DFT results

crystal; space group; theory; remark; result; observed
SrAlSi; P63/mmc; r2SCAN, for the best-conducting or the mean polarisation; above a zero of ε1 at 1.41 eV that is too damped to count; energy of the lowest-lying plasmon mode for the most conducting or the mean polarization 12.61 eV; -
GaI₃O₉; P6₃; HSE03; -; computed VBM–CBM gap 4.22 eV; optical gap 3.94 eV (at an unstated temperature, by optical measurement)
La₃WO₉B; P6₃; r²SCAN; -; heat of formation -3.32 eV atom⁻¹; -
FeMnO₃; Cc; r2SCAN+U; -; mean atomic volume 10.2 Å^3/atom; -